{"compound": "CaNiSi3", "space_group": "I4mm", "method": "derived from the RPA on formation and cohesion (on PBEsol's orbitals)", "RPA formation energy per Ca atom [eV]": -2.04}
{"compound": "Ba2Cl2Hf2O5", "space_group": "I4/mmm", "method": "HSE06", "calculated band gap E_g [eV]": 5.56}
{"compound": "Cd2AuSn", "space_group": "F-43m", "method": "PBEsol", "remark": "without LO-TO splitting", "ω_max(Γ) [1/cm]": 98}
{"compound": "Rb2S6Sb2Ti", "space_group": "P-1", "method": "r²SCAN+rVV10", "density ρ [g cm⁻³]": 3.65, "signed distance to the hull of all other phases (positive above) [meV/atom]": 31, "atomisation energy per atom [eV/atom]": 3.80}
{"compound": "MoNa2O3S", "space_group": "P21/m", "method": "r²SCAN+rVV10", "frequency of the softest optical mode at the Brillouin-zone center [1/cm]": 49, "highest zone-centre vibrational frequency including the LO shift [1/cm]": 940}
{"compound": "A15 AlMo3", "space_group": "Pm-3n", "method": "PET-OMat-S (machine-learned potential)", "average volume per atom [A^3/atom]": 15.3}
{"compound": "Sn2ZnO3", "space_group": "P21/m", "method": "PBE+D3(BJ)", "remark": "doubtful", "direction-averaged hole mass m_h (harmonic mean) [mₑ]": 1.720}
{"compound": "CeTa2B2", "space_group": "Pmmn", "system": "no spin", "method": "PBE", "ΔH_f [eV/atom]": -0.52}
{"compound": "BBeSc", "space_group": "P63/mmc", "method": "r²SCAN", "calculated band gap E_g [eV]": 0.00}
{"compound": "Bi5Hf3K", "space_group": "P6/mmm", "system": "NSP calculation", "method": "r²SCAN+rVV10", "average volume per atom [A^3/atom]": 31.8}
{"compound": "1T-titanium diselenide", "system": "2D slab, 2L", "method": "PBE+D3(BJ)", "cleavage energy [J/m2]": 0.59}
{"compound": "AsKP2S6", "space_group": "P21", "method": "r²SCAN, of the electrons alone, at long wavelengths", "Δn": 0.423, "refractive index": 2.311}
{"compound": "CuIr", "space_group": "P4/mmm", "method": "PBEsol", "elastic Debye temperature θ_D [K]": 323.7}
{"compound": "CsTlGe2Br6", "space_group": "R3m", "method": "HSEsol", "ΔH_f [eV/atom]": -0.94}
{"compound": "C4Cl8N2", "space_group": "C2/m", "method": "r²SCAN+D4", "calculated band gap E_g [eV]": 4.87}
{"compound": "CuZnP", "space_group": "F-43m", "method": "PBEsol", "lowest optical phonon frequency at Γ (imaginary shown as negative) [1/cm]": 122.4}
{"compound": "KNa2CuO2", "space_group": "I4mm", "system": "at 4 GPa", "method": "r²SCAN", "calculated band gap E_g [eV]": 2.27}
{"compound": "BrCl5Cs2Sn2", "space_group": "P21/c", "method": "a fit to the RPA's screening (on r²SCAN's bands)", "reciprocal screening length [Å⁻¹]": 1.17}
{"compound": "CHfZr2", "space_group": "P63/mmc", "method": "RPBE", "remark": "doubtful: it includes the strain energy of another functional's geometry", "ΔH_f [eV/atom]": -0.45}
{"compound": "Tl3(HSeO3)(SeO4)·2H2O", "space_group": "P1", "method": "r²SCAN+rVV10", "ΔH_f [eV/atom]": -0.95}
{"compound": "AgPb3", "space_group": "Pm-3m", "method": "PBE", "S-wave velocity of the polycrystalline material [km s⁻¹]": 0.976, "elastic Debye temperature θ_D [K]": 107.9}
{"compound": "rock-salt tin antimonide", "method": "PW91", "bulk modulus B_0 [GPa]": 53}
{"compound": "NbW2CN2", "space_group": "P-6m2", "method": "r²SCAN", "remark": "without LO-TO splitting", "ω_max(Γ) [1/cm]": 695}
{"compound": "WC-type niobium nitride", "space_group": "P-6m2", "system": "biaxial ε_∥ = -1%, (11-20) plane", "measured": "unstrained NbN (P-6m2): a = 2.94, c = 2.79 Å (diffraction); unstrained NbN (cubic, Fm-3m): density 8.36 g/cm³ (theoretical density)", "method": "PBEsol", "lattice constant a [angstrom]": 2.918, "c [angstrom]": 2.828, "density ρ [g cm⁻³]": 8.449, "mean NN distance [angstrom]": 2.198, "minimum first-shell coordination distance d_min of N [angstrom]": 2.198, "distance from N to its farthest first-shell neighbor [angstrom]": 2.208}